Simulation summary

CePt2Al3 (P6/mmm) by r2SCAN meta-GGA → formation energy -1.0 eV/atom
Si3HfCN3 (P4mm) by SevenNet-0 (machine-learned potential) → formation energy -0.4 eV/atom
CaNi4Sn (Cmmm) by r2SCAN+rVV10 → formation energy -0.2 eV/atom
KU2O6 (P212121) by r2SCAN+U → formation energy -3.2 eV/atom
TaRe2Te3 (Pm) by r2SCAN+rVV10 → formation energy -0.2 eV/atom
LiMoN2 (R3m) by GGA-PBEsol → formation energy -0.6 eV/atom; vs measured: LiMoN2 (R3): formation enthalpy = -390 kJ/mol (high-temperature calorimetry)
BaAgTeF (P4/nmm) by r2SCAN meta-GGA (remark: doubtful: it includes the strain energy of another functional's geometry) → formation energy -2.2 eV/atom
B2O2S (R3) by GGA-PBE → formation energy -1.7 eV/atom
TlPbF3 (R3c) by r2SCAN meta-GGA → formation energy -2.3 eV/atom
Hf2TiN3 (P-3m1) by DFT-LDA → formation energy -2.2 eV/atom
K4MgP2 (R-3m) by r2SCAN+rVV10 → formation energy -0.5 eV/atom
NbBe12 (I4/mmm) by r2SCAN meta-GGA → formation energy -0.2 eV/atom; vs measured: formation enthalpy = -29.8 kcal/mol (298 K)
W2Fe5Al3 (R-3m) by r2SCAN meta-GGA → formation energy -0.1 eV/atom
RbK2TbCl6 (R3) by r2SCAN meta-GGA → formation energy -2.4 eV/atom
Sr2Rh3Pd (R-3m) by GGA-PBEsol → formation energy -0.3 eV/atom
In2W2O7 (P-1) by r2SCAN meta-GGA → formation energy -1.9 eV/atom
Li3AgI4 (Pmn21) by GGA-PBE → formation energy -1.0 eV/atom
GaAl2AsP2 (P3m1) by GGA-PBE → formation energy -0.5 eV/atom
CaPb2Cl6 (Immm) by r2SCAN+rVV10 → formation energy -1.9 eV/atom
2H-NaTaS2 by r2SCAN meta-GGA → formation energy -1.4 eV/atom
scandium monosulphide (ScS) (P63/mmc) by r2SCAN+rVV10 → formation energy -2.1 eV/atom; vs measured: ScS (NaCl type, Fm-3m): formation enthalpy = -413 kJ/mol (298 K)
LaZn5 (P6/mmm) by r2SCAN meta-GGA → formation energy -0.3 eV/atom; vs measured: formation enthalpy = -188 kJ/mol (at 298 K, by solution calorimetry in tin)
TaNbSi4 (P4/mmm) by rev-vdW-DF2 → formation energy -0.4 eV/atom
Sn2TaS2 (R-3m) by vdW-DF-cx → formation energy -0.7 eV/atom
Pt2TeS (Fmmm) by GGA-PBEsol → formation energy -0.2 eV/atom
K3AsTe4 (Pnma) by r2SCAN+rVV10 → formation energy -0.7 eV/atom
RbHgGeF6 (C2/m) by HSE06 hybrid DFT → formation energy -2.4 eV/atom
NaHCl2 (C2/m) by r2SCAN+rVV10 → formation energy -1.4 eV/atom
BaMg4SiAs2 (P4/mmm) by r2SCAN+rVV10 → formation energy -0.8 eV/atom
CaNi2AlO6 (Ama2) by r2SCAN+rVV10 → formation energy -2.1 eV/atom
β-pyrochlore CsW2O6 by r2SCAN+rVV10 → formation energy -2.4 eV/atom
SrPd2AuGa2 (Imma) by r2SCAN meta-GGA → formation energy -0.7 eV/atom